Computed values

C₇H₇CuNO₆ [C2/c] | r²SCAN+rVV10 | average spin moment per Cu atom including induced moments: 1 Bohr magnetons
Cu2 Ni1 P1 S4 [I4̄] | r²SCAN | effective mass of electrons in the (001) plane: 4.9 m0 | effective electron mass in the c direction: 1.8 m0
strontium fluoroberyllate [P2₁/c], ion: Mn2+, site: Sr | a hybrid's calculation of manganese's light (HSE06 ΔSCF on r²SCAN+U's structure, scaled to measurement) | emission energy Eem of Mn²⁺: 2.44 eV
Mg2C [Fm-3m], +1.5% biaxial strain in the (110) plane | r²SCAN | frequency of the lowest Γ-point optical mode (negative values denote imaginary frequencies): 361.0 cm⁻¹ | mean clamped-ion dielectric constant: 7.945 | mean long-wavelength refractive index: 2.819
C₁₄H₁₆CdN₂O₆ [P2₁/c] | HSE | calculated Eg (direct): 4.85 eV | calculated Eg^SOC: 4.84 eV
LaCuOS [P4/nmm], holes | HSE06 + SOC | peak relaxation-time-normalized power factor at room temperature: 12 ×10¹⁰ W/(m K² s) | peak relaxation-time-normalized power factor at 600 K: 26 ×10¹⁰ W/(m K² s) | peak relaxation-time-normalized power factor at 900 K: 39 ×10¹⁰ W/(m K² s)
Ag1 Na3 O2 [Ibam] | r²SCAN + SOC | ratio of a-axis electrical conductivity to relaxation time at 900 K without doping: 0.00042 ×10¹⁸ per Ω m s | σb/τ (undoped, 900 K): 0.00033 ×10¹⁸ per Ω m s | intrinsic c-axis conductivity per unit relaxation time (σc/τ) at T = 900 K: 0.00069 ×10¹⁸ per Ω m s
La1 S3 Ti1 [Pnma] | r²SCAN | energy separation to the next valence band of the same spin: 0.00 eV
B1 Fe1 Ta4 [P4/mcc] | r²SCAN | zz component of the Ta electric-field-gradient tensor in its principal axis system: 11.1 ×10²¹ V/m² | quadrupole asymmetry parameter for tantalum: 0.39 | modulus of the tantalum nuclear quadrupole coupling e²Qq/h: 853 MHz | highest-frequency Ta NQR line: 180 MHz | zz component of the B electric-field-gradient tensor in its principal axis system: 1.20 ×10²¹ V/m² | quadrupole asymmetry parameter for boron: 0.00
KCuHfS3 [Cmcm] | r²SCAN | cell volume per atom: 21.3 Å³ per atom
TiAg [Pmma], +2.4% biaxial strain in the (010) plane | GGA-PBEsol | DOS near EF (about ±0.2 eV): 1.255 states/eV per atom | average vF: 2.970 10⁵ m/s | highest spin magnetic moment among all atomic sites: 0.000 Bohr magnetons | ⟨σ∥⟩ (tension positive): 4.821 GPa | near-EF spin polarization: 0.67 %
Cu4 Te4 Ti1 [I4̄2m] | GGA-PBEsol | cell volume per atom: 22.9 Å³ per atom